Sc$_4$SiGeSe$_2$ [P2/m]; MACE-MPA-0 (machine-learned potential) (remark: without LO-TO splitting); highest Γ-point phonon frequency: 321 1/cm
PtCuAl6 [P4/mmm]; PET-OMat-S (machine-learned potential) (remark: without LO-TO splitting); highest Γ-point phonon frequency: 297 1/cm
Y$_5$Mg$_{24}$ [I$\bar{4}$3m]; DFT (r2SCAN) (remark: without LO-TO splitting); highest Γ-point phonon frequency: 287 1/cm
ScGa$_2$Al$_2$N$_5$ [R3m]; SevenNet-l3i5 (machine-learned potential) (remark: without LO-TO splitting); highest Γ-point phonon frequency: 758 1/cm
Ge$_6$Se$_5$Te [C2/m]; DFT (PBEsol) (remark: without LO-TO splitting); highest Γ-point phonon frequency: 179 1/cm
InAl$_2$AsSb$_2$ [P3m1]; PET-MAD-S 1.6 (machine-learned potential) (remark: without LO-TO splitting); highest Γ-point phonon frequency: 330 1/cm
CdSc$_2$SeTe$_3$ [P1]; DFT (PBEsol) (remark: without LO-TO splitting); highest Γ-point phonon frequency: 272 1/cm
NH$_4$(HF)$_3$F [R3c]; r²SCAN+rVV10 (remark: without LO-TO splitting); highest Γ-point phonon frequency: 3420 1/cm
LaCu2Al [R-3m]; vdW-DF2 (remark: without LO-TO splitting); highest Γ-point phonon frequency: 283 1/cm
In$_2$SbTe [P4/mmm]; DFT (PBEsol) (remark: without LO-TO splitting); highest Γ-point phonon frequency: 139 1/cm
Sr$_2$ZnGe$_2$OS$_6$ [P$\bar{4}$2$_1$m]; DFT (r2SCAN) (remark: without LO-TO splitting); highest Γ-point phonon frequency: 686 1/cm
NaLuAs$_2$O$_6$ [R3]; SevenNet-l3i5 (machine-learned potential) (remark: without LO-TO splitting); highest Γ-point phonon frequency: 757 1/cm
La4Se3SCl4 [Pm], +1.2% biaxial strain in the (001) plane; DFT (PBEsol) (remark: without LO-TO splitting); highest Γ-point phonon frequency: 243 1/cm
BiMgO2F [P4mm]; r²SCAN+rVV10 (remark: without LO-TO splitting); highest Γ-point phonon frequency: 593 1/cm
layered perovskite Sr2RuO4 [I4/mmm]; DFT (r2SCAN) (remark: has imaginary modes; without LO-TO splitting); highest Γ-point phonon frequency: 631 1/cm; vs experiment: highest zone-centre phonon = 670 cm⁻¹ (Ruddlesden-Popper n=1, single crystal, far-infrared reflectivity with Kramers-Kronig analysis)
Ni$_2$ZrSnO$_6$ [R3]; r²SCAN+U (remark: without LO-TO splitting); highest Γ-point phonon frequency: 714 1/cm
MoNi3 [Pmmn]; DFT (r2SCAN) (remark: without LO-TO splitting); highest Γ-point phonon frequency: 275 1/cm
Zn$_2$As$_2$O$_7$ [C2/m], 15 GPa; PBEsol0 (remark: without LO-TO splitting); highest Γ-point phonon frequency: 1109 1/cm
Mn$_5$In$_2$Al [I4/mmm]; rVV10 (remark: without LO-TO splitting); highest Γ-point phonon frequency: 350 1/cm
HfTiIn4Al6 [I-42m]; PET-MAD-S 1.6 (machine-learned potential) (remark: without LO-TO splitting); highest Γ-point phonon frequency: 306 1/cm
ZrSnPtS6 [Cm]; r²SCAN+D3(BJ) (remark: without LO-TO splitting); highest Γ-point phonon frequency: 371 1/cm
Ta$_2$W$_4$Mo [R$\bar{3}$m], uniaxially strained by +1.6% along [0001], zero transverse strain; DFT (PBEsol) (remark: without LO-TO splitting); highest Γ-point phonon frequency: 233 1/cm
antifluorite Mg$_2$Si, -1.5% isotropic strain within the (110) plane; DFT (PBEsol) (remark: without LO-TO splitting); highest Γ-point phonon frequency: 304 1/cm; vs experiment: unstrained Mg2Si (Fm-3m): highest zone-centre phonon = 266.9 cm⁻¹ (300 K, infrared-active TO mode)
Sc3Ni2Zn [P4/mmm], -2.4% biaxial strain in the (100) plane; hybrid DFT (HSE06) (remark: without LO-TO splitting); highest Γ-point phonon frequency: 285 1/cm
Sc3Al5O12 [Ia-3d]; DFT (r2SCAN) (remark: without LO-TO splitting); highest Γ-point phonon frequency: 927 1/cm
BeZnSn$_2$As$_4$ [I$\bar{4}$2m]; DFT (r2SCAN) (remark: without LO-TO splitting); highest Γ-point phonon frequency: 483 1/cm
YBiSe3 [P21/m]; r²SCAN+rVV10 (remark: without LO-TO splitting); highest Γ-point phonon frequency: 213 1/cm
Ba$_2$AlTaO$_6$ [Fm$\bar{3}$m], +1.5% strain applied along the [001] axis; DFT (PBEsol) (remark: without LO-TO splitting); highest Γ-point phonon frequency: 779 1/cm
beta-Sn [I41/amd], +1% uniaxial strain along [001], other dimensions held; DFT (PBEsol) (remark: without LO-TO splitting); highest Γ-point phonon frequency: 131 1/cm; vs experiment: unstrained Sn (beta-Sn, body-centred tetragonal, I41/amd): highest zone-centre phonon = 125.1 cm⁻¹ (300 K, Raman scattering)
VRu$_2$Zn [P4/mmm], 8 GPa; DFT (PBEsol) (remark: without LO-TO splitting); highest Γ-point phonon frequency: 270 1/cm
Ge$_5$Se$_4$Te [Immm]; PET-OMat-S (machine-learned potential) (remark: without LO-TO splitting); highest Γ-point phonon frequency: 163 1/cm
C16H20S2 [P-1], at 2 GPa; CHGNet 0.3.0+D3(BJ) (machine-learned potential) (remark: without LO-TO splitting); highest Γ-point phonon frequency: 3146 1/cm